Simulation summary

With LDA, we obtain for C20H18N4 in P-1 a volume of 8.5 Å³ per atom. When it is measured, the volume is 9.88 Å³/atom (296 K, diffraction).
Calculations on Ba2CaBiO6 in Fm-3m with HSE06 yield a calculated gap of one spin of 4.32 eV.
With HSE06 + SOC, we obtain for mobile electrons in orthorhombic SrPbO₃ a Seebeck coefficient at 900 K (doping 1e+18 per cm³) of -534 μV/K, a Seebeck coefficient at 900 K (doping 1e+19 per cm³) of -338 μV/K and a Seebeck coefficient at 900 K (doping 1e+20 per cm³) of -157 μV/K.
Calculations on the (10-10) surface of BiB2O4F in P32 (ending in O over BiF (out of BiF2) and B, from the bulk band edges) with r²SCAN yield a surface electron affinity of 2.74 eV.
With PBEsol, we obtain for a neutral I vacancy (next to 2 I and 1 Sr) in SrI4 in P-1 (30-atom cell) (remark: doubtful: the moment doesn't fit the electron count, so bands are partly filled on this k-mesh) a net spin moment of the cell of 0.754 μB and a largest spin moment on one atom of 0.280 μB.
Calculations on NbO2 in P-1 with r2SCANh yield a calculated least direct gap of 0.85 eV, a density of 4.79 g/cm³ and an energy above competing phases of 96 meV/atom. In experiments on NbO2 (I41/a), the density is 5.9 g/cm³ (X-ray).
With PBE0, we obtain for zincblende AlP a calculated least direct gap of 4.85 eV. In experiments on it, the smallest direct gap is 3.62 eV (zincblende, 300 K, excitonic gap, photoluminescence).
Calculations on Mg₃Au₅ in No. 123 with r²SCAN yield a unscreened plasma energy of free electrons of 7.32 eV, a plasmonic quality −ε1/ε2 at 633 nm of 2.0, a sunlight absorbed by an opaque piece of 20 %, a daylight through a 10 nm film of 37 %, a width of hyperbolic range of 0.00 eV and a mean interband ε2 from 800 to 2500 nm of 38.
Calculations on LaInS₂ in No. 194 with r2SCAN+rVV10 yield a mean Bader charge (La) of 1.89 e, a mean Bader charge (In) of 0.66 e and a mean Bader charge (S) of -1.28 e.
Calculations on Zr₃C₂S in No. 194 with r²SCAN (remark: metallic, and in good metals electrons carry most of the heat) yield an electronic thermal conductivity by Wiedemann Franz at 300 K of 38 W/(m K), a bulk over shear modulus of 1.43, a longitudinal sound speed of 7.64 km/s, a transverse sound speed of 4.60 km/s, a mean sound speed of 5.09 km/s, a Debye temperature of 618 K and a minimum lattice thermal conductivity of 1.6 W/(m K).
Calculations on NiCu₃Ga₄Al₄ in No. 160 with r2SCAN, from the optical spectrum yield a plasma energy of the free electrons of 6.07 eV.
Calculations on AlIrO₄ in No. 65 with r²SCAN yield an electrons per atom (filled shells, Al 3p) of 0.6, a band centre from the Fermi level (filled shells, Al 3p) of -5.25 eV, an electrons per atom (filled shells, Ir 5d) of 6.4, a band centre from the Fermi level (filled shells, Ir 5d) of -4.14 eV, an electrons per atom (filled shells, O 2p) of 4.9 and a band centre from the Fermi level (filled shells, O 2p) of -4.21 eV.
Calculations on TlInCr2O8 in P-3m1 with r²SCAN yield an energy above hull of 12 meV/atom, a cohesive energy of 4.59 eV/atom, a density of 4.50 g/cm³ and a formation energy with spin-orbit coupling of -1.721 eV/atom.
With r2SCAN shifted to the HSE06 gap, we obtain for chalcopyrite CuBSe₂ in No. 122 a calculated onset above band gap of 0.64 eV, an onset of direct absorption at 10 per μm of 3.42 eV, a direct absorption at 589 nm of 0.00 per μm and an efficiency of an ideal solar cell 0.5 μm thick by direct absorption of 3.3 %.
With r²SCAN, we obtain for AuIn₃O₆ in No. 2 an elastic constant (C24) of -14.8 GPa, an elastic constant (C25) of 13.4 GPa, an elastic constant (C26) of -20.6 GPa, an elastic constant (C34) of 9.6 GPa, an elastic constant (C35) of 35.0 GPa and an elastic constant (C36) of 1.2 GPa.
With r²SCAN, we obtain for Ba₃Ni₃As₄ in No. 63 a net moment of 0.00 μB per atom.
Calculations on the (101) facet of Cu₂₇Ag₁₃ in No. 1 with r²SCAN yield a surface energy of 1.36 J/m².
With MACE-MPA-0 (machine-learned potential), we obtain for TiW₃CN₃ in No. 38 an energy of formation of -0.52 eV per atom.
With r2SCAN+rVV10, we obtain for a film of FeSi(100) [P2₁3] on YInO₃(10-10) [P6₃cm] a work of separation of 2.11 J/m², a shortest distance across of 1.80 Å and an interface dipole of 1.68 eV.
Calculations on interstitial S in chalcopyrite CuGaS2 in I-42d (in the growth that favours it most) with r2SCAN with HSE06 band edges yield a formation energy with Fermi level at valence band top (charge +2) of 3.21 eV, a formation energy with Fermi level at valence band top (charge +1) of 2.58 eV, a formation energy with Fermi level at valence band top (charge 0) of 2.36 eV, a formation energy with Fermi level at valence band top (charge -1) of 5.14 eV and a formation energy with Fermi level at valence band top (charge -2) of 6.83 eV.
With r2SCAN+rVV10 with HSE06 band edges, we obtain for Fm-3m RbH(110) on R-3c Al2O3(0001) a valence offset (film less substrate) of 2.05 eV and a conduction offset (film less substrate) of -2.24 eV.
Calculations on cubic perovskite TlMnF₃ with HSE06 yield a calculated band gap of 4.38 eV.
Calculations on CoTi₂O₂(PO₄)₂ in No. 14 with r2SCAN+U yield a net moment of 0.20 μB per atom.
Calculations on La₃SbO₇ in No. 2 with r2SCAN + SOC yield a r2SCAN gap with the coupling of 3.81 eV.